Compound, Space group, Case, experiment, Theory, Remark, Result
BaInBi, Pnma, -, -, r2SCAN+rVV10, -, EFG tensor eigenvalue Vzz for Ba -2.26 ×10²¹ V/m²; barium electric field gradient (EFG) asymmetry parameter 0.36; Ba NQCC (absolute value) 12.9 MHz; highest zero-field quadrupole resonance frequency of the Ba nuclei 6.57 MHz; EFG tensor eigenvalue Vzz for In -6.20 ×10²¹ V/m²; indium electric field gradient (EFG) asymmetry parameter 0.06
Mg3BiN, Pm-3m, at a temperature of 600 K, -, r²SCAN, -, frequency at which the normalised accumulated lattice thermal conductivity for 100 nm crystallites reaches 50% 84 cm⁻¹; frequency at which the normalised accumulated lattice thermal conductivity for 100 nm crystallites reaches 90% 312 cm⁻¹
FeP3O11, C2/c, -, -, r2SCAN+U, -, mean Bader atomic volume of iron 7.4 Å^3; mean Bader atomic volume of phosphorus 3.0 Å^3; mean Bader atomic volume of oxygen 15.7 Å^3
V4CoGaC2, P-6m2, -, -, r²SCAN, -, crystallographic density Dx 6.56 g/cm^3
NbSe2, P63/mmc, -, -, rev-vdW-DF2, -, formation energy per atom -0.87 eV/atom
Ti4Mn2InAl, P-4m2, -, -, r²SCAN, -, shear modulus G 64 GPa; Young's modulus E 159 GPa
Ti4Si2N7, P-3m1, -, -, r²SCAN, -, crystallographic density Dx 4.43 g/cm^3; formation energy ΔEcp relative to the most competing phases 61 meV/atom; cohesive energy 6.35 eV/atom; density of states at the Fermi level 0.25 per eV per atom
CaZrO3, R3c, mobile electrons, -, r2SCAN+SOC, -, Seebeck coefficient α for a doping density of 1e+18/cm³ at 600 K -755 uV/K; Seebeck coefficient α for a doping density of 1e+19/cm³ at 600 K -557 uV/K; Seebeck coefficient α for a doping density of 1e+20/cm³ at 600 K -361 uV/K; Seebeck coefficient α for a doping density of 1e+21/cm³ at 600 K -184 uV/K
La2NiO3F2, Cccm, -, -, r2SCAN+U, -, electron m* (∥ b) 2.7 m_0; me*[100] 5.9 m_0; me* along c 12 m_0
Sr2Fe2Ge2C, C2/m, -, -, r²SCAN, -, maximum spin moment within an atomic sphere 1.94 Bohr magnetons
tetragonal spinel CuCr2O4, -, "(001) surface plane, top layer half a layer of Cu, then Cr2O4, from the bulk band edges", -, HSE, -, surface electron affinity (EA) 3.64 eV
CsKSeS, P3m1, -, -, r2SCAN+rVV10 shifted to the HSE06 gap, -, long-wavelength refractive index 1.85; clamped-ion dielectric permittivity ε(∞) 3.41; refractive index at a wavelength of 589 nm 1.92; zero-frequency electronic birefringence Δn(0) 0.252; refractive-index anisotropy at 589 nm 0.284; direct absorption onset at α = 1 μm⁻¹ 2.59 eV
WNi4Ru, F-43m, -, -, r²SCAN, -, saturation magnetic polarisation Js 0.33 T; degree of spin polarisation at the Fermi energy 15 %
Ta4V5, P-3m1, -, -, HSE, doubtful: it relaxed to a cell whose proportions differ from the given one's by over 8%, mean atomic volume 15.4 Å³/atom
LaPt2Ga5, Immm, -, -, r²SCAN, -, mean atomic volume 18.6 Å³/atom
ZnGa2GeN4, Pmn21, -, "ZnGa2GeN4 (alloy, P63mc): band gap 3.02 eV", r²SCAN, -, calculated E_gap 2.27 eV
CsSnI3, Pnma, -, -, HSE, -, calculated E_gap 1.06 eV
Y2CoSb, P2_1/m, -, -, r²SCAN, -, total magnetic moment per atom 0.00 μB per atom
Ce6WO12, R-3, -, -, r2SCAN+U, -, saturation magnetic polarisation Js 0.24 T; degree of spin polarisation at the Fermi energy 100 %
Sr3AlN3, P63/m, -, -, r²SCAN, -, √⟨u²⟩ per Cartesian component for Sr at 298 K 0.088 Å; √⟨u²⟩ per Cartesian component for Al at 298 K 0.079 Å; √⟨u²⟩ per Cartesian component for N at 298 K 0.092 Å
YZrAs2, R-3m, -, -, r²SCAN, -, unscreened intraband plasma energy 4.65 eV; smallest principal value of unscreened ħω_p 4.43 eV; lowest plasmon energy 17.30 eV; total solar absorptance of an opaque surface 56 %; VLT (10 nm film) 41 %; hyperbolic bandwidth 0.00 eV
Cr3Si-type V3Ni, -, -, "band gap 0 eV (A15, a metal, no gap)", "PBEsol+DMFT at 600 K with a fixed double counting, paramagnetic", -, "PM-state E_gap (DMFT) 0.0 eV; m*/m_band (DMFT) 1.34; Sommerfeld coefficient γ per formula unit from DMFT 18.0 mJ/(mol K²); largest instantaneous local magnetic moment along one axis from DMFT 1.90 Bohr magnetons; max. long-lived local moment mz (DMFT, PM phase) 0.27 Bohr magnetons"
film of hexagonal CdS(10-10) on AlNbO4(001), -, -, -, r2SCAN+rVV10, -, interface separation energy 0.441 J m⁻²; d_min (film–substrate) 2.37 Å; interface dipole 0.668 eV
LuWN3, P21/m, -, -, GGA-PBEsol, -, lowest ω_opt(Γ) (< 0 if imaginary) 81.54 cm⁻¹